With r2SCAN+rVV10, we obtain for ThSiTe (space group I4/mmm) an EFG Vzz (Th) of 10.9 ×10²¹ V/m², an electric field gradient asymmetry η at the thorium nucleus of 0.00, an unsigned quadrupole coupling constant (QCC) of Th of 823 MHz, a max. NQR freq. (Th) of 247 MHz, an EFG Vzz (Si) of -8.50 ×10²¹ V/m² and an electric field gradient asymmetry η at the silicon nucleus of 0.67.

Calculations on tetragonal NiCu2In5Sn (space group P4/mbm) with r²SCAN yield a mass density of 8.47 g/cm³, an energy above the lowest-energy combination of other phases of 71 meV per atom, an E_coh of 3.12 eV atom⁻¹ and a density of states at the Fermi level of 0.36 per eV per atom.

Calculations on orthorhombic LiCaBi (space group Pnma) with r2SCAN+rVV10 yield a modulus of rigidity (G) of 27 GPa and an E-modulus of 65 GPa.

Calculations on Si(110)/AlInP2(112) [zincblende (110)], lattice match 2 with HSE (remark: not checked against measurements) yield a valence band offset (Si relative to AlInP2) of 0.36 eV and a conduction band offset (Si relative to AlInP2) of -0.69 eV.

Calculations on monoclinic Ag3HgBr2F6 (space group C2/m) with r²SCAN yield a magnitude of the Ag spin magnetic moment with spin-orbit coupling of 0.32 μ_B and a magnitude of the Br spin magnetic moment with spin-orbit coupling of 0.17 μ_B.

With r²SCAN, we obtain for SmVO4 (space group I41/amd) a root-mean-square displacement of Sm along one axis at 298 K of 0.069 Å, a root-mean-square displacement of V along one axis at 298 K of 0.068 Å and a root-mean-square displacement of O along one axis at 298 K of 0.098 Å.

Calculations on monoclinic CeAcN2I (space group P21/m) with r2SCAN+rVV10 yield a formation enthalpy of -1.7 eV atom⁻¹.

Calculations on Ba3PdTe2O9 (space group P-3m1) with r²SCAN yield a maximum ρλ over the transport axes of 343 ×10⁻¹⁶ Ω m².

When AgInTe2 (I-42d) is measured, the highest zone-centre phonon is 168 cm⁻¹ (far-infrared reflectivity). With r2SCAN+rVV10, we obtain for chalcopyrite silver indium ditelluride (remark: without LO-TO splitting) an ω_max(Γ) of 168 cm-1.

Calculations on tetragonal ZrNbNi2Ge4 (space group P4mm) with PBEsol+DMFT yield a largest long-lived d-shell local moment in the paramagnetic state of 0.158 μ_B and an instantaneous d-shell moment (maximum over sites) of 1.736 μ_B.

Calculations on trigonal NbCrMo2C2N2 (space group P-3m1) (uniaxial [11-20] strain of +3%) with r²SCAN yield a mean atomic volume of 10 Å3/atom.

Calculations on Na3FeF6 (space group P21/c) with r2SCAN+U yield a spontaneous electric polarisation (Ps) of 0.0 μC cm⁻².

Calculations on tetragonal Hf3Pd5 (space group P4/mmm) with PET-OMAD-S (machine-learned potential) yield a mean atomic volume of 17 Å3/atom.

With r²SCAN, we obtain for trigonal U2PH2Se (space group P-3m1) a dNN(U–H) of 2.25 Å, a dNN(U–P) of 2.89 Å and a dNN(H–Se) of 2.97 Å.

Experiment gives SnSe (orthorhombic, distorted NaCl, Pnma) a static permittivity of 45. Calculations on SnSe (space group P21/m) with r2SCAN and r2SCAN+rVV10 yield a static k value of 52.

With r2SCAN+rVV10, we obtain for orthorhombic C7H3NO6U (space group P212121) a magnetic moment of 0.0 μB/atom.

With r2SCAN+rVV10, we obtain for a rhombohedral Ta8Os(0001) slab (space group R-3) a γ_surf of 3.2 J/m^2.

With r²SCAN, we obtain for orthorhombic ZrPdCu2 (space group Pmmn) a free-carrier plasma frequency of 3.82 eV, a square root of the mean-square Fermi velocity of 4.27 ×10⁵ m/s, a product of resistivity and mean free path of 16.2 ×10⁻¹⁶ Ω m², a lowest plasma frequency ωp of 2.93 eV, a largest principal value of ωp of 4.99 eV and a ρλ product along the best axis of 9.86 ×10⁻¹⁶ Ω m².

With r²SCAN, we obtain for CuCrS2 (space group P3m1) a mean Bader effective charge QB of Cu of 0.59 e, a mean Bader effective charge QB of Cr of 1.39 e and a mean Bader effective charge QB of S of -0.99 e.

With HSE, we obtain for hole transport in hexagonal SmMgIn (space group P-62m) a (PF/τ)_max (300 K) of 1.8 ×10¹⁰ W/(m K² s), a (PF/τ)_max (600 K) of 6.1 ×10¹⁰ W/(m K² s) and a (PF/τ)_max (900 K) of 8.7 ×10¹⁰ W/(m K² s).

Calculations on low-temperature 4H-strontium manganese trioxide (evaluated at temperature T = 300 K) with r2SCAN+U yield a lattice thermal conductivity κL of an individual 100 nm crystallite along the a axis of 2.8 W m⁻¹ K⁻¹, a grain-interior phonon thermal conductivity parallel to b at 100 nm grain size of 2.9 W m⁻¹ K⁻¹ and an intragrain lattice thermal conductivity along c for a grain size of 100 nm of 3.2 W m⁻¹ K⁻¹.

With r2SCAN+rVV10, we obtain for NaMn2GaSe4 (space group Pmn21) a 3d orbital population per Mn atom (occupied states) of 5.3, an occupied Mn 3d band center relative to the valence band maximum of -2.27 eV, a 4s orbital population per Ga atom (occupied states) of 1.0, an occupied Ga 4s band center relative to the valence band maximum of -7.19 eV, a 4p orbital population per Ga atom (occupied states) of 1.7 and a 4p orbital population per Se atom (occupied states) of 4.9.

With r²SCAN, we obtain for cubic Ba4Re6O19 (space group I23) an EFG Vzz (Ba) of 1.32 ×10²¹ V/m², an electric field gradient asymmetry η at the barium nucleus of 0.00, an unsigned quadrupole coupling constant (QCC) of Ba of 7.54 MHz, a max. NQR freq. (Ba) of 3.77 MHz, an EFG Vzz (Re) of 2.52 ×10²¹ V/m² and an electric field gradient asymmetry η at the rhenium nucleus of 0.86.

With r²SCAN, we obtain for cubic KEuFeH6 (space group F-43m) an EFG Vzz (K) of 0.36 ×10²¹ V/m², an electric field gradient asymmetry η at the potassium nucleus of 0.00, an unsigned quadrupole coupling constant (QCC) of K of 0.520 MHz, a max. NQR freq. (K) of 0.260 MHz, an EFG Vzz (Eu) of 5.45 ×10²¹ V/m² and an electric field gradient asymmetry η at the europium nucleus of 0.00.